Calculations on monoclinic gadolinium zirconate (C2/m, No. 12) (T/K = 300) with r2SCAN yield a lattice thermal conductivity (a) of 5.5 W/(m K), a lattice thermal conductivity (b) of 4.5 W/(m K) and a lattice thermal conductivity (c) of 4.7 W/(m K). Experiment gives Gd2Zr2O7 (phase not stated) a thermal conductivity of 1.6 W/(m K). Calculations on monoclinic LaGaTe2 (P2_1/m, No. 11) (T/K = 300) with r²SCAN+rVV10 yield a lattice thermal conductivity of 1.1 W/(m K), an isotopically pure lattice thermal conductivity of 1.1 W/(m K), a lattice thermal conductivity in 100 nm grains of 0.77 W/(m K), a lattice thermal diffusivity of 0.79 mm²/s, an isochoric heat capacity of 1.38 MJ/(m³ K) and a heat capacity weighted anharmonic linewidth percent of frequency of 7.9. Calculations on Sr3Ni2O5 (Immm) (at 600 K) with r²SCAN+U yield a lattice thermal conductivity of 3.4 W/(m K), an isotopically pure lattice thermal conductivity of 3.4 W/(m K), a lattice thermal conductivity in 100 nm grains of 2.7 W/(m K), a lattice thermal diffusivity of 1.2 mm²/s, an isochoric heat capacity of 2.91 MJ/(m³ K) and a heat capacity weighted anharmonic linewidth percent of frequency of 6.2. Calculations on Mg3B7O13F (R3c) (at 600 K) with r2SCAN yield a lattice thermal conductivity (a) of 7.2 W/(m K), a lattice thermal conductivity (b) of 7.2 W/(m K) and a lattice thermal conductivity (c) of 7.5 W/(m K). With r²SCAN+rVV10, we obtain for orthorhombic In5As3S3 (Pmm2, No. 25) (T/K = 300) a lattice thermal conductivity of 4.2 W/(m K), an isotopically pure lattice thermal conductivity of 4.2 W/(m K), a lattice thermal conductivity in 100 nm grains of 2.4 W/(m K), a lattice thermal diffusivity of 3.0 mm²/s, an isochoric heat capacity of 1.38 MJ/(m³ K) and a heat capacity weighted anharmonic linewidth percent of frequency of 1.8. With r2SCAN, we obtain for rhombohedral sodium yttrium sulfide (R-3m, No. 166) (T/K = 600) a lattice thermal conductivity (a) of 2.7 W/(m K), a lattice thermal conductivity (b) of 2.7 W/(m K) and a lattice thermal conductivity (c) of 1.2 W/(m K). With r²SCAN+rVV10, we obtain for monoclinic ScSbSe3 (P2_1/m, No. 11) (T/K = 600) a lattice thermal conductivity (a) of 2.2 W/(m K), a lattice thermal conductivity (b) of 3.1 W/(m K) and a lattice thermal conductivity (c) of 0.59 W/(m K). Calculations on tetragonal CdZnTe2 (P-4m2, No. 115) (T/K = 300) with r²SCAN+rVV10 yield a lattice thermal conductivity (a) of 5.9 W/(m K), a lattice thermal conductivity (b) of 5.9 W/(m K) and a lattice thermal conductivity (c) of 5.1 W/(m K). Experiment gives Cd0.5Zn0.5Te (alloy, F-43m) a thermal conductivity of 2.473 W/(m K) (295 K, photopyroelectric diffusivity and effusivity). With r2SCAN, we obtain for orthorhombic AgCrSnSe2S2 (Imm2, No. 44) (T/K = 600) a lattice thermal conductivity of 1.2 W/(m K), an isotopically pure lattice thermal conductivity of 1.3 W/(m K), a lattice thermal conductivity in 100 nm grains of 0.95 W/(m K), a lattice thermal diffusivity of 0.68 mm²/s, an isochoric heat capacity of 1.83 MJ/(m³ K) and a heat capacity weighted anharmonic linewidth percent of frequency of 4.4. With r2SCAN, we obtain for orthorhombic GeRuS (Pmn2_1, No. 31) (T/K = 600) a lattice thermal conductivity of 9.6 W/(m K), an isotopically pure lattice thermal conductivity of 10 W/(m K), a lattice thermal conductivity in 100 nm grains of 6.8 W/(m K), a lattice thermal diffusivity of 3.8 mm²/s, an isochoric heat capacity of 2.52 MJ/(m³ K) and a heat capacity weighted anharmonic linewidth percent of frequency of 1.0. With r²SCAN+U, we obtain for rhombohedral GaAlCr2O6 (R3, No. 146) (T/K = 600) a lattice thermal conductivity (a) of 8.0 W/(m K), a lattice thermal conductivity (b) of 8.0 W/(m K) and a lattice thermal conductivity (c) of 8.5 W/(m K). With r2SCAN, we obtain for orthorhombic Sr2InAlO5 (Cmc2_1, No. 36) (T/K = 300) a lattice thermal conductivity of 4.7 W/(m K), an isotopically pure lattice thermal conductivity of 4.7 W/(m K), a lattice thermal conductivity in 100 nm grains of 3.5 W/(m K), a lattice thermal diffusivity of 2.0 mm²/s, an isochoric heat capacity of 2.39 MJ/(m³ K) and a heat capacity weighted anharmonic linewidth percent of frequency of 2.3. With r2SCAN, we obtain for chalcopyrite BeSiN2 (I-42d) (at 300 K) a lattice thermal conductivity of 180 W/(m K), an isotopically pure lattice thermal conductivity of 190 W/(m K), a lattice thermal conductivity in 100 nm grains of 69 W/(m K), a lattice thermal diffusivity of 72 mm²/s, an isochoric heat capacity of 2.50 MJ/(m³ K) and a heat capacity weighted anharmonic linewidth percent of frequency of 0.15. With r2SCAN, we obtain for orthorhombic yttrium borate (Cmcm, No. 63) (T/K = 300) a lattice thermal conductivity (a) of 6.5 W/(m K), a lattice thermal conductivity (b) of 7.2 W/(m K) and a lattice thermal conductivity (c) of 10 W/(m K). Calculations on orthorhombic BaTb2S4 (Pnma, No. 62) (T/K = 600) with r²SCAN+rVV10 yield a lattice thermal conductivity of 1.8 W/(m K), an isotopically pure lattice thermal conductivity of 1.8 W/(m K), a lattice thermal conductivity in 100 nm grains of 1.4 W/(m K), a lattice thermal diffusivity of 1.1 mm²/s, an isochoric heat capacity of 1.59 MJ/(m³ K) and a heat capacity weighted anharmonic linewidth percent of frequency of 3.9. Calculations on orthorhombic Ag2PdO2 (Immm, No. 71) (T/K = 300) with r2SCAN yield a lattice thermal conductivity of 4.7 W/(m K), an isotopically pure lattice thermal conductivity of 4.8 W/(m K), a lattice thermal conductivity in 100 nm grains of 4.4 W/(m K), a lattice thermal diffusivity of 1.8 mm²/s, an isochoric heat capacity of 2.67 MJ/(m³ K) and a heat capacity weighted anharmonic linewidth percent of frequency of 5.9.